| formula | symmetry | system | method | volume [Å³/atom] | lab value |
|---|---|---|---|---|---|
| CoGeTe | P21/c | - | DFT (r2SCAN) | 18 | - |
| PbBrCl | P21/m | - | DFT (r2SCAN) | 32 | - |
| HInO2 | Pmn2_1, #31 | - | DFT-PBE | 10 | volume = 9.80 Å³/atom (diffraction) |
| PtSiTi | F-43m, #216 | - | DFT-PBEsol | 17 | - |
| Ga3Ta | I4/mmm, #139 | ε_biax = +2.4% in the (001) plane | DFT-PBE | 17 | unstrained Ga3Ta (I4/mmm): volume = 16.05 Å³/atom (diffraction) |
| ILi3S3Ti | Pm, #6 | - | r2SCAN+rVV10 | 19 | - |
| Al3Rh | P-6m2, #187 | - | DFT-PBEsol | 15 | - |
| AsCuLaPZn | P3m1, #156 | - | DFT (r2SCAN) | 20 | - |
| As4CuSnTa2 | I-42m, #121 | - | DFT (r2SCAN) | 25 | - |
| Rb10Li4Fe5O20 | Cmc21 | - | r2SCAN+U | 17 | - |
| α-quartz silicon dioxide | P3_121, #152 | ε_biax = +0.5% in the (0001) plane | DFT-PBEsol | 13 | unstrained SiO2 (P3221): volume = 12.58 Å³/atom (298 K, diffraction) |
| C2Cs2Pd | P-3m1, #164 | - | PET-OMAD-S (machine-learned potential) | 28 | volume = 29.02 Å³/atom (diffraction) |
| Cl3HgSn | C2/m, #12 | - | r2SCAN+rVV10 | 27 | - |
| Ga5Ni2Zr | I4/mmm, #139 | - | DFT (r2SCAN) | 14 | - |
| Mo3O2S7 | Amm2 | - | r2SCAN+D4 | 20 | - |
| Cd2Si2Sr | P-3m1, #164 | - | DFT (r2SCAN) | 25 | - |
| CsCl-type YTl | Pm-3m | - | DFT-PBE | 28 | volume = 26.39 Å³/atom (diffraction) |
| BCaEu2N3 | P4/mmm, #123 | - | DFT (r2SCAN) | 16 | - |
| FeO8TaV2 | P2/m, #10 | - | r2SCAN+U | 11 | - |
| AuBi4Rh | P4/mmm, #123 | - | DFT (r2SCAN) | 27 | - |
| AsCoMn | P4/nmm, #129 | - | DFT-PBE | 13 | - |
| Po2Ru | Pnnm, #58 | - | r2SCAN+rVV10 | 26 | - |
| CaF2-type platinum dialuminide | - | pressure: 4.5 GPa | EAM (force field) | 16 | PtAl2 (Fm-3m) at ambient pressure: volume = 17.20 Å³/atom (diffraction) |
| Co3NSb | Fd-3m, #227 | - | DFT-PBEsol | 12 | - |